Q: What does DFT-r2SCAN give for BaNi4O7 (P6_3/m, #176) (in the unit cell of BaFe4O7) (remark: doubtful)?
A: The net magnetization is 0.33 μB per atom.

Task: estimate the DFT (LDA) result for VCo (Pm-3m, #221).
Answer: net magnetization 0.81 μB per atom

Q: What does DFT-r2SCAN give for VNi5Rh6 (Immm, #71)?
A: The net magnetization is 0.59 μB per atom.

Task: estimate the r²SCAN+U result for Cs4MnF6 (R-3c, #167).
Answer: net magnetization 0.45 μB per atom

Q: What does DFT-r2SCAN give for BaSr4Ni (C2/c, #15)?
A: The net magnetization is 0.03 μB per atom.

Q: What does DFT-r2SCAN give for Sr2ZnO2Cl2 (I4/mmm, #139)?
A: The net magnetization is 0.00 μB per atom.

Task: estimate the DFT-r2SCAN result for Li3Gd(BO3)2 (P21/c).
Answer: net magnetization 0.00 μB per atom

Task: estimate the DFT-r2SCAN result for TaVS6 (P-1, #2).
Answer: net magnetization 0.00 μB per atom

Task: estimate the revPBE+D3 result for rhombohedral CrBr3 (remark: D3 may have made this false).
Answer: net magnetization 0.75 μB per atom
In the lab, it shows a saturation moment per atom of 0.7725 μB (SQUID magnetometry).

Task: estimate the r²SCAN+rVV10 result for VMoSe2S2 (P-6m2, #187).
Answer: net magnetization 0.17 μB per atom

Task: estimate the r²SCAN+rVV10 result for C2H12FeN10O6 (P-1, #2).
Answer: net magnetization 0.13 μB per atom

Task: estimate the mBEEF result for Sr3MnN3 (P6_3/m, #176) (ferromagnetic (0001) planes stacked antiferromagnetically).
Answer: net magnetization 0.00 μB per atom

Task: estimate the r²SCAN+rVV10 result for KLiPaS3 (P2_1/m, #11).
Answer: net magnetization 0.00 μB per atom

Task: estimate the rMS-RPBEl result for Ti4NbCo5 (P4/mmm) (at 12 GPa) (remark: doubtful).
Answer: net magnetization 0.35 μB per atom

Q: What does DFT-r2SCAN give for Hf8O15 (P1)?
A: The net magnetization is 0.00 μB per atom.

Task: estimate the r²SCAN+rVV10 result for CsSO3F (P2_1/c, #14).
Answer: net magnetization 0.00 μB per atom

Task: estimate the DFT-PBEsol result for Ni7Si (Fm-3m, #225) (-2.4% [111] uniaxial strain).
Answer: net magnetization 0.31 μB per atom

Task: estimate the DFT-r2SCAN result for CaTiAs (P4/nmm, #129).
Answer: net magnetization 0.00 μB per atom

Q: What does DFT-r2SCAN give for Eu2Ge (Pnma, #62)?
A: The net magnetization is 4.67 μB per atom.

Task: estimate the PBEsol+SOC result for FeB (Pnma, #62) (parallel (FM) spin order).
Answer: net magnetization 0.55 μB per atom
As measured, FeB (Pnma) has a net moment of 0.55 μB/atom (from magnetic isotherms, on a polycrystal).

Q: What does r²SCAN+rVV10 give for C6H16Br6N4O4Re (P-1, #2)?
A: The net magnetization is 0.08 μB per atom.

Q: What does DFT-HSE06 give for the TaCrGe (10-10) surface (P-62m, #189) (film thickness 5.8 Å)?
A: The net magnetization is 0.55 μB per atom.

Task: estimate the r²SCAN+U+rVV10 result for NiPuCl6 (C2/m, #12).
Answer: net magnetization 0.00 μB per atom

Q: What does DFT-r2SCAN give for Hf2CrN3 (I4/mmm, #139)?
A: The net magnetization is 0.48 μB per atom.

Task: estimate the DFT-r2SCAN result for GeClF (P2_13, #198).
Answer: net magnetization 0.00 μB per atom

Q: What does r²SCAN+U give for K3MoF7 (Cm, #8)?
A: The net magnetization is 0.18 μB per atom.

Task: estimate the DFT-r2SCAN result for Co3Pt (Cmmm, #65).
Answer: net magnetization 1.55 μB per atom

Q: What does BLYP give for TaTi2 (Fd-3m)?
A: The net magnetization is 0.33 μB per atom.

Q: What does DFT-r2SCAN give for LiBaGdS3 (C2/m, #12)?
A: The net magnetization is 0.00 μB per atom.

Q: What does HSE12 give for SrLaNiO4 (I4mm, #107)?
A: The net magnetization is 0.14 μB per atom.

Q: What does DFT-r2SCAN give for CoRh2Ir (I4/mmm, #139)?
A: The net magnetization is 0.00 μB per atom.

Task: estimate the r²SCAN+rVV10 result for PbGeTeO6 (P312).
Answer: net magnetization 0.00 μB per atom